crystal, space group, system, method, remark, result, measured
Y4NiRh3, Pmmm, -, r²SCAN, -, shear modulus 36 GPa; E-modulus 97 GPa, -
tetragonal Sc-Ag-Al compound Sc3AgAl2, "P4/mmm, no. 123", on the lattice of Sc3CuAl2, PBEsol, -, frequency of the lowest Γ-point optical mode (negative values denote imaginary frequencies) 102.4 cm^-1, -
orthorhombic indium aluminum arsenide In2AlAs3, "Cmc21, no. 36", -, r2SCAN+rVV10, -, crystallographic density Dx 5.10 g/cc; ΔE vs. competing phases 6 meV/atom; cohesive energy of the solid 3.47 eV per atom, -
KScS2, C2, -, r²SCAN, -, average volume per atom 35.4 Å³ per atom, "KScS2 (R-3m): volume 22.76 Å³/atom (292 K, diffraction)"
tetragonal Ti-Co-Ni compound TiCo2Ni, "P4/mmm, no. 123", -, r²SCAN, -, magnetic moment 0.45 μB/atom, -
orthorhombic calcium nickel gallium carbide Ca2Ni2GaC (100), "Immm, no. 71", 8.0 Å film, r2SCAN+rVV10, -, density of states within about 0.2 eV of the Fermi energy 0.686 states/eV per atom, -
orthorhombic LuSeO3Cl, "Pnma, no. 62", at 300 K, r²SCAN, -, lattice heat conductivity 2.4 W/m-K; kL (no isotope scattering) 2.5 W/m-K; lattice thermal conductivity including grain-boundary scattering (100 nm grains) 1.9 W/m-K; lattice thermal diffusivity 1.3 mm²/s; volumetric specific heat at constant volume 1.88 MJ/(m³ K); anharmonic phonon linewidth as a percentage of phonon frequency (weighted by heat capacity) 2.5, -
monoclinic Ti-Co-Al compound TiCo2Al5, "P2/m, no. 10", -, r2SCAN+rVV10, -, density of states within about 0.2 eV of the Fermi energy 0.530 states/eV per atom, -
tetragonal Y-Ru-Ga compound Y2RuGa, "P4/mmm, no. 123", -, r²SCAN, -, L* value 74; a* 1; b* -1; CIELAB chroma C* 2, -
monoclinic lithium silver chloride Li4AgCl6, "Cc, no. 9", -, r²SCAN, -, formation energy relative to the convex hull 38 meV/atom; cohesive energy of the solid 3.16 eV per atom; crystallographic density Dx 2.46 g/cc, -
tetragonal Ga3InP2Sb2, "P-4m2, no. 115", -1% biaxial strain in the (001) plane, PET-MAD-S 1.6 (machine-learned potential), without LO-TO splitting, highest phonon wavenumber at q = 0 (without LO–TO splitting) 334 cm^-1, -
EuNiIn2, Cmcm, -, r²SCAN, -, DOS at EF 0.72 per eV per atom, -
tetragonal magnesium molybdate, "I41/amd, no. 141", -, r2SCAN + SOC, -, r²SCAN bandgap including SOC 4.12 eV, "MgMoO4 (C2/m): optical gap 4.97 eV (the energy at which the edge's Urbach tails converge, from 100 to 500 K, by optical absorption, on a single crystal)"
monoclinic hafnium oxide, -, Lu on the Hf site next to Al on the Hf site, r²SCAN, the host may rearrange around Al_Hf–Lu_Hf(0), (0/-2) CTL above the VBM 0.43 eV, -
tetragonal calcium ruthenium phosphide CaRuP, "P4/nmm, no. 129", -, r²SCAN, -, compression modulus 68 GPa, -
tetragonal CsBrF, "I4/mmm, no. 139", -, r2SCAN+rVV10, -, main component Vzz of the EFG tensor at Cs 2.68 ×10²¹ V/m²; quadrupole asymmetry parameter for cesium 0.00; magnitude of CQ(Cs) 0.222 MHz; highest pure quadrupole resonance frequency of cesium 0.048 MHz; main component Vzz of the EFG tensor at Br 94.9 ×10²¹ V/m²; quadrupole asymmetry parameter for bromine 0.00, -